With SevenNet-0 (machine-learned potential), we obtain for LaReSi₂ in Cmcm, #63 (on the lattice of LaMnSi2) a frequency of the lowest Γ-point optical mode (negative values denote imaginary frequencies) of 62.00 cm^-1.
Calculations on Sr₂TmTaO₆ in P2₁/c, #14 with r²SCAN yield an ion-clamped dielectric constant of 4.04, an ionic contribution to the dielectric constant of 22.2, a RI of 2.01, a double refraction of 0.009, a normal-incidence reflectance below the band gap of 0.112 and an electronic polarizability of 16.6 Å³ per formula unit.
Calculations on MgGa₂S₄ in C2/c, #15 with r²SCAN yield an average Bader volume of Mg of 5.8 Å^3, an average Bader volume of Ga of 12.5 Å^3 and an average Bader volume of S of 29.1 Å^3.
Calculations on InAlO₃ in R3̄, #148 with r²SCAN yield an average Bader volume of In of 11.5 Å^3, an average Bader volume of Al of 3.3 Å^3 and an average Bader volume of O of 12.6 Å^3.
Calculations on mobile electrons in ScGeF₇ in P2₁/m, #11 with HSE06 + spin-orbit coupling yield a highest power factor normalised by the relaxation time at 300 K of 7.6 ×10¹⁰ W/(m K² s), a highest power factor normalised by the relaxation time at 600 K of 14 ×10¹⁰ W/(m K² s) and a highest power factor normalised by the relaxation time at 900 K of 19 ×10¹⁰ W/(m K² s).
Calculations on Na₃Ba₂UO₆ in C2/m, #12 with r2SCAN+U yield a volume magnetization μ0M of 0.057 T.
With r2SCAN+rVV10, we obtain for C₁₂H₁₂Br₂N₂Zn in P1̄, #2 an elastic constant C45 of 2.7 GPa, an elastic constant C46 of -0.1 GPa and an elastic constant C56 of 0.4 GPa.
Calculations on NiPt in Amm2, #38 with r²SCAN yield an enthalpy of formation of -0.03 eV per atom. Experiment gives NiPt (P4/mmm) a formation enthalpy of -19 kJ/mol (298 K, calorimetry).
Calculations on MgCuZnCdSe₄ in I4̄, #82 (at 6 GPa) with PET-OMAD-S (machine-learned potential) yield a frequency of the lowest Γ-point optical mode (negative values denote imaginary frequencies) of 47.11 cm^-1.
With HSE06, we obtain for a (001) slab of La₂WN₄ in Fddd, #70 (16.4 Å film) a surface energy of 0.97 J/m^2.
With r2SCAN+rVV10, we obtain for Y₄Sb₂AsS in P2/m, #10 an As-site Vzz of -1.82 ×10²¹ V/m², an EFG asymmetry parameter η at the As site of 0.98, an absolute value of eQV_zz/h at the arsenic nucleus of 13.7 MHz, a highest As NQR frequency of 7.88 MHz, a S-site Vzz of -1.19 ×10²¹ V/m² and an EFG asymmetry parameter η at the S site of 0.97.
Calculations on Fe₇Co in Im3̄m, #229 with r2SCAN+DMFT at 600 K with a fixed double counting yield a DMFT-calculated visible light transmission (VLT) through a 10 nm metal layer of 17 %, a PM-phase bandgap Eg in the DMFT calculation of optical spectra of 0.0 eV, a conductivity spectral weight from 0 to 0.5 eV in DMFT, normalised to its band-theory value of 62 %, a DMFT absorption coefficient at 5000 nm of 39.8 per μm, a R(5000 nm) from DMFT of 89 % and a DMFT solar absorptance of a flat surface of 28.2 %.
Calculations on BaMgLaBiO₅ in Imm2, #44 with MACE-MPA-0 (machine-learned potential) yield a highest zone-center phonon frequency of the computed cell of 659.7 cm^-1.
Calculations on Pd₃Se₄ in Fd3̄m, #227 with r²SCAN yield a phonon energy at which the cumulative resistivity at 77 K reaches 50% of its total of 10 meV.
With HSE06, we obtain for the point defect Cu_Cd (site 2 of 6) in Cd₈S₇Se in Pmm2, #25 (1 in 16) (remark: doubtful: the run may have ended in a false, metastable or unconverged electronic or spin state) a theoretical largest gap near EF of 1.488 eV and a theoretical energy gap between occupied and unoccupied states of 0.000 eV.
With r2SCAN+U+rVV10, we obtain for CsTl₂WCl₈ in P2/m, #10 an energy above the hull (EAH) of 108 meV per atom and a ρ_calc of 4.54 g/cm3.
Calculations on Mg₂AgAu in Fm3̄m, #225 with r²SCAN yield an Ag 4d PDOS at EF (states/eV/Ag atom) of 0.025 and an Au 5d PDOS at EF (states/eV/Au atom) of 0.040.
With r2SCAN+U, we obtain for V₂O₃F₃ in P1, #1 an average Bader volume of V of 6.7 Å^3, an average Bader volume of O of 14.5 Å^3 and an average Bader volume of F of 13.5 Å^3.
With PBEsol, we obtain for ZrPbO4 in I41md a me* of 0.27 m₀.
Calculations on the point defect Ba_Cs in Cs₃Pr₂PmS₆ in C2/m, #12 (site 4g at 0 0.33 0) with r2SCAN+rVV10 with HSE06 band edges (remark: 4f levels left out) yield an E(+/0) - E_VBM of 2.96 eV and an E_CBM - E(+/0) of 0.04 eV.
With r2SCAN+rVV10 with HSE06 band edges, we obtain for single-layer α-In₂Se₃ (octahedral In down) supported on NbSe₂ (remark: this method failed a lab check: a barrier's change between two contacts, against spectra) an n-type barrier height of 0.377 eV and a p-type barrier height of 1.16 eV.
With r2SCAN+U, we obtain for Na₃Mg₂CoO₆ in C2/m, #12 a me* of 4.40 m₀.
With PBEsol, we obtain for AgNaCdSiS₄ in I4̄, #82 a θD^el of 240.1 K.
Calculations on Eu on Sb's site in CuNiSbS3 in P212121 (in the growth that favours it most) with r2SCAN with HSE06 band edges yield a formation energy with the Fermi level at midgap of 1.00 eV.